Simulation summary

With r²SCAN, we obtain for Rh3B2 in Fdd2 a compression modulus of 244 GPa.
With LDA, we obtain for Na2TeCl2Br4 in I4/m a formation energy per atom of -1.19 eV per atom.
Calculations on a P-on-O substitution (site 2 of 2) in trirutile magnesium tantalate (substitution level 1/24) with HSE06 yield a cell length a of 4.784 angstrom, a lattice parameter c of 9.300 angstrom, a mean distance between the dopant and its 3 nearest neighbours of 2.387 angstrom and a change in average atomic volume of 3.851 %.
Calculations on RhRuBa2Ge2 in P-4m2 (under uniaxial strain of +0.5% in the [100] direction) with HSE06 yield a computed energy gap of 0.00 eV.
Calculations on Sc6AuGa3 in P21/m with r²SCAN yield a net spin moment of 0.00 μ_B/atom.
With r²SCAN+U, we obtain for Cu2Ti3Nb(PO4)6 in R3 a CBM effective mass of 27.00 m₀.
Calculations on the Au(111)/Li2S(111) interface with r²SCAN+rVV10 yield a minimum distance across the interface d_min of 2.59 angstrom and an interface dipole Δ of 1.85 eV.
Calculations on the (101) surface plane of Zn2La in Imma (terminated by La over La and, on the other side, terminated by 2 Zn over 2 Zn) with r²SCAN yield a mean surface energy γ of 1.16 J m⁻² and an azimuthally averaged mean surface stress (tensile > 0) of 0.1 N/m.
With r²SCAN, we obtain for Al3Ga8Sr3 in Immm a C44 of 12.8 GPa, a C55 of 41.4 GPa and a C66 of 34.3 GPa.
With r²SCAN, we obtain for Sr2Ti5O12 in Amm2 a V/N of 11.7 Å^3/atom.
Calculations on Sr2MnScO6 in Fm-3m with r²SCAN+U yield a mean Bader effective charge QB of Sr of 1.63 e, a mean Bader effective charge QB of Mn of 2.04 e, a mean Bader effective charge QB of Sc of 2.06 e and a mean Bader effective charge QB of O of -1.23 e.
With Boltzmann equation in the hybrid HSE06, we obtain for CdMg2Se3 in Cmc2_1 (temperature: 300) a HSE06 lattice thermal conductivity κ_lat at 300 K, averaged over x, y and z of 6.29 W m⁻¹ K⁻¹, a HSE06-BTE phonon thermal conductivity at 300 K, minimised over all directions of 5.73 W m⁻¹ K⁻¹, an anisotropy factor κ_lat(max)/κ_lat(min) at T = 300 K from the BTE with the HSE06 hybrid functional of 1.25, a mode-averaged relative phonon linewidth ⟨Γ/ω⟩ (HSE06 + BTE, 300 K) of 1.00 % and a κC/(κP + κC) at 300 K (phonon BTE, HSE06) of 1.00 %.
Calculations on nickel tungstate (NiWO4) in C2/m (600 K) with r²SCAN+U yield a frequency at which the normalised accumulated lattice thermal conductivity reaches 50% of 53 cm^-1 and a frequency at which the normalised accumulated lattice thermal conductivity reaches 90% of 157 cm^-1.
Calculations on Ge4Se3S in P-1 with HSE06 yield a computed lowest direct bandgap of 1.45 eV and a computed band gap including spin-orbit coupling of 1.44 eV. In experiments on GeS0.25Se0.75 (alloy, Pnma), the band gap is 1.27 eV (nanostructure, diffuse reflectance).
Calculations on Sc3PtGa5 in P-62m with r²SCAN yield a formation energy per atom of -0.88 eV per atom.
With r²SCAN, we obtain for CrSrF6 in R-3 a maximum site-projected spin moment of 1.723 μ_B.
Calculations on TaFe2S3 in P2_1/m with r²SCAN+rVV10 yield a magnetization of 0.53 T and a spin polarization ratio at the Fermi level of -54 %.
With r²SCAN, we obtain for boron subarsenide (B6As) a formation energy per atom of -0.21 eV per atom.
With r²SCANh, we obtain for Ag2HgSiSe4 in I-42m a formation energy per atom of -0.35 eV per atom.
With HSE06+SOC, we obtain for Cu2Mg2Ca3As4 in P-3m1 an intrinsic a-axis conductivity per unit relaxation time (σa/τ) at T = 600 K of 0.0025 ×10¹⁸ per Ω m s, an intrinsic a-axis conductivity per unit relaxation time (σa/τ) at T = 900 K of 0.073 ×10¹⁸ per Ω m s, a c-axis electrical conductivity per relaxation time σ/τ of the undoped material at 600 K of 0.00022 ×10¹⁸ per Ω m s and a c-axis electrical conductivity per relaxation time σ/τ of the undoped material at 900 K of 0.0062 ×10¹⁸ per Ω m s.
Calculations on MoTeSe in Pmn2_1 with PET-OMat-S (machine-learned potential) (remark: without LO-TO splitting) yield a top zone-centre optical mode of 232 cm^-1.
Calculations on Cu2ErSi2 in I4/mmm with r²SCAN yield a mean Bader effective charge QB of Er of 1.63 e, a mean Bader effective charge QB of Cu of -0.32 e and a mean Bader effective charge QB of Si of -0.49 e.
Calculations on holes in NH4BAsO4F in Cc with r²SCAN+SOC (remark: The holes are so heavy that they may hop rather than move in bands, which the calculation assumes) yield a Seebeck coefficient (1e+18 cm⁻³ doping, 900 K) of 906 uV/K, a Seebeck coefficient (1e+19 cm⁻³ doping, 900 K) of 708 uV/K, a Seebeck coefficient (1e+20 cm⁻³ doping, 900 K) of 510 uV/K and a Seebeck coefficient (1e+21 cm⁻³ doping, 900 K) of 312 uV/K.
Calculations on Ga substituting for Al (next to 12 Al) in CuAl4 in I4/mmm (1 in 20) with r²SCAN yield a cell length a of 2.808 angstrom, a lattice parameter c of 18.80 angstrom, a mean distance between the dopant and its 12 nearest neighbours of 2.836 angstrom and a change in average atomic volume of 0.274 %.